Computed values

r2SCAN+rVV10 run on Cs₄AuI₂Cl (P2/m) finished: E_above_hull = 66 meV/atom, crystal binding energy relative to isolated atoms = 2.89 eV/atom, crystallographic density D_x = 4.27 g/cm3, formation enthalpy with spin-orbit coupling = -1.478 eV/atom
r²SCAN run on CeMgCu₂ (P6₃/mmc) (remark: the magnetic order is undecided) finished: largest atom-resolved magnetic moment = 0.87 Bohr magnetons, μ_0M_s = 0.00 T, spin polarization ratio at the Fermi energy (absolute value) = 0.00 %, energy change from FM to the most stable non-FM ordering = -1 meV per magnetic atom
SevenNet-0+D3(BJ) (machine-learned potential) run on Bi₂Sb₄SeTe₈ (C2/m), isolated sheet, 1 layer finished: formation energy = -0.13 eV/atom
r²SCAN run on Ho5Ir2 (C2/c) finished: bulk modulus K = 76 GPa
r2SCAN+U run on Ca₂VO₄ (I-42d), at 300 K finished: constant-volume heat capacity = 2.18 MJ/(m³ K)
RPA+ on r2SCAN's orbitals run on SiC, Fe migration by the interstitial mechanism, 3C, charge 0, unpaired electrons: 2 (remark: this method missed its lab check) finished: E_m (3D) = 2.88 eV
PET-MAD-S 1.6 (machine-learned potential) run on HfAuZn₄ (P6/mmm) finished: elastic stiffness c44 = 33.11 GPa, Voigt-Reuss-Hill Poisson ratio ν_VRH = 0.321, polycrystalline longitudinal elastic wave velocity v_l = 3.921 km/s, aggregate shear-wave velocity V_S = 2.014 km/s, elastic-constant Debye temperature T_D = 268.7 K
r²SCAN run on ZnC4O4·2H2O (C2/c) finished: bulk modulus K = 37 GPa
r²SCAN run on Zr4PtGa3 (Pmm2), Au substituting for Pt, 1 in 4 finished: mean density of states in a window of roughly ±0.4 eV centred on E_F = 0.639 states/eV per atom
r2SCAN with HSE06 band edges run on BaCO3 (Pmmn), Ba vacancy, in the growth that favours it most finished: formation energy at the VBM for charge state 0 = 3.00 eV, formation energy at the VBM for charge state -1 = 3.21 eV, formation energy at the VBM for charge state -2 = 4.91 eV
r²SCAN run on MgSc₂S₃ (Pnma) finished: plasma frequency = 3.94 eV, Fermi-surface rms average of v_F = 5.46 ×10⁵ m/s, ρ·λ = 18.3 ×10⁻¹⁶ Ω m², lowest plasma frequency ω_p = 2.65 eV, maximum Drude plasma frequency = 5.02 eV, resistivity–mean free path product along the best axis = 12.6 ×10⁻¹⁶ Ω m²
PBEsol run on (105)-oriented BaAl₂Ge₂ surface (I4/mmm) finished: γ_surf = 0.65 J m-2
r²SCAN run on Tb₃CuSiSe₇ (P6₃) finished: basal-plane hole effective mass = 0.76 m_e, hole effective mass along c = 3.9 m_e
HSE06 run on Cu₂RhCl₆ (P-1) finished: calculated bandgap energy = 0.00 eV
HSE06 run on calcium plumbate (P-62m) finished: calculated bandgap energy = 2.90 eV [measured: Ca2PbO4 (orthorhombic, Pbam): band gap 2.94 eV (powder)]
r²SCAN run on PdPt₂AgB (P4/mmm) finished: average interband contribution to Im(ε) in the 800–2500 nm range = 43